First-principles data

| Crystal | Space group | System | experimental value | Method | Result |
|---|---|---|---|---|---|
| C20H14N4 | P-1 | - | - | HSE06+D3 | lattice parameter a 5.654 angstrom; lattice constant b 8.073 angstrom; unit-cell parameter c 8.595 angstrom; crystal density 1.370 g/cm3; average nearest-neighbor distance 1.158 angstrom; minimum distance from C to its nearest neighbors 1.078 angstrom |
| C$_{16}$H$_{14}$IN$_3$S$_2$ | P1 | - | - | r2SCAN+D3(BJ) | lattice parameter a 4.017 angstrom; lattice constant b 7.756 angstrom; unit-cell parameter c 13.10 angstrom; crystal density 1.812 g/cm3; average nearest-neighbor distance 1.219 angstrom; minimum distance from H to its nearest neighbors 1.074 angstrom |
| TaSi | Immm | - | - | r²SCAN | lattice parameter a 3.385 angstrom; lattice constant b 4.968 angstrom; unit-cell parameter c 7.784 angstrom; crystal density 10.61 g/cm3; average nearest-neighbor distance 2.501 angstrom |
| CoCu$_7$ | P4/mmm | Mn substituting for Co, site fraction 1/4 | - | PBEsol | lattice parameter a 3.569 angstrom; unit-cell parameter c 7.099 angstrom; mean distance between the dopant and its 12 nearest neighbours 2.536 angstrom; atomic volume change ΔΩ/Ω$_0$ 0.818 % |
| ordered Sr$_{0.5}$Ca$_{0.5}$Ir$_2$Ge$_2$ | Cmmm | - | - | PBEsol | lattice parameter a 5.876 angstrom; lattice constant b 10.49 angstrom; unit-cell parameter c 5.877 angstrom; crystal density 10.88 g/cm3; average nearest-neighbor distance 2.604 angstrom |
| MnNi$_5$Fe$_2$ | I4/mmm | (001) in-plane biaxial strain of -3% | - | PBEsol | lattice parameter a 3.403 angstrom; unit-cell parameter c 14.50 angstrom; crystal density 9.100 g/cm3; average nearest-neighbor distance 2.406 angstrom; minimum distance from Ni to its nearest neighbors 2.406 angstrom; distance from Ni to its farthest first-shell neighbor 2.498 angstrom |
| Cr3Co | Pm-3n | - | - | r²SCAN | lattice parameter a 4.473 angstrom |
| delafossite ScCuO$_2$ | R$\bar{3}$m | - | a = 3.223, c = 17.071 Å (3-layer polytype, powder X-ray diffraction) | HSE06 | lattice parameter a 3.223 angstrom; unit-cell parameter c 17.05 angstrom; crystal density 4.563 g/cm3; average nearest-neighbor distance 1.903 angstrom; minimum distance from O to its nearest neighbors 1.832 angstrom; distance from O to its farthest first-shell neighbor 1.832 angstrom |
| V$_5$Al$_2$C$_3$ | R$\bar{3}$m | - | - | r²SCAN | lattice parameter a 2.898 angstrom; unit-cell parameter c 46.44 angstrom; crystal density 5.085 g/cm3; average nearest-neighbor distance 2.152 angstrom; minimum distance from V to its nearest neighbors 1.988 angstrom; distance from V to its farthest first-shell neighbor 2.080 angstrom |
| Pt$_2$PdSi$_4$ | R$\bar{3}$m | Ag substituting for Pt, site fraction 1/8 | - | r²SCAN | lattice parameter a 3.865 angstrom; unit-cell parameter c 26.05 angstrom; mean distance between the dopant and its 8 nearest neighbours 2.581 angstrom; atomic volume change ΔΩ/Ω$_0$ 0.824 % |
| Sr$_3$As$_2$ | P$\bar{3}$m1 | - | - | PBEsol | lattice parameter a 5.208 angstrom; unit-cell parameter c 6.723 angstrom; crystal density 4.340 g/cm3; average nearest-neighbor distance 3.131 angstrom; average distance from Sr to its 11 nearest neighbors 3.509 angstrom |
| LaCuOS | P4/nmm | - | a = 3.999, c = 8.522 Å (polycrystal, X-ray diffraction) | MS2 | lattice parameter a 3.956 angstrom; unit-cell parameter c 8.469 angstrom |